HSE12s predicts that Ag2CdSnS4 in Pm (+3% strain applied along the [100] axis) has a calculated band gap Eg of 0.55 eV.
DFT-HSE06 gives AgMnV2O7 in C2 a calculated band gap Eg of 1.84 eV.
DFT-HSE06 gives MgICl in C2/m a calculated band gap Eg of 4.74 eV.
DFT-HSE06 gives In3UBr2Cl6 in C2/m a calculated band gap Eg of 0.82 eV.
DFT-HSE06 predicts that VNi5 in P-62m has a calculated band gap Eg of 0.00 eV.
DFT-HSE06 predicts that La2SeS2 in Immm has a calculated band gap Eg of 2.99 eV.
DFT-HSE06 predicts that C30H32N2 in P-1 has a calculated band gap Eg of 4.58 eV.
DFT-HSE06 predicts that Ti4InN2S in P-6m2 (biaxially strained by +2.4% in the (11-20) plane) has a calculated band gap Eg of 0.00 eV.
GW (G₀W₀@HSE06) predicts that SnGeO4 in Cmmm (biaxially strained by +1.5% in the (001) plane) has a calculated band gap Eg of 3.47 eV.
r2SCAN+D3(BJ) gives bismuth selenobromide in P2_1/m a calculated band gap Eg of 1.48 eV. In the lab, BiSeBr (Pnma) shows an optical gap of 1.54 eV (light polarised E perpendicular to c).
revTPSS predicts that the Pb2SeTe (110) surface in P2/m (11.5 Å thick film) has a calculated band gap Eg of 0.68 eV. Measurements on bulk PbSe0.5Te0.5 (alloy, Fm-3m) find a band gap of 0.3 eV (300 K, optical gap).
r2SCAN+SOC predicts that the (010) surface of Ta5Rh in Cmmm (20.3 Å film) has a calculated band gap Eg of 0.00 eV.
DFT-HSE06 gives YSc2InC in P4/mmm a calculated band gap Eg of 0.00 eV.
RS-DDH gives rhombohedral potassium niobate in R3m (biaxially strained by +1% in the (10-10) plane, cell otherwise fixed) a calculated band gap Eg of 4.08 eV.
WC gives Ba2CdTeO6 in R-3 a calculated band gap Eg of 1.13 eV. Experiment gives Ba2CdTeO6 (I4/m) a band gap of 3.3 eV (powder, diffuse reflectance).
DFT (LDA) gives GaAlBP3 in C2221 (on the lattice of GaAlBAs3) a calculated band gap Eg of 1.25 eV.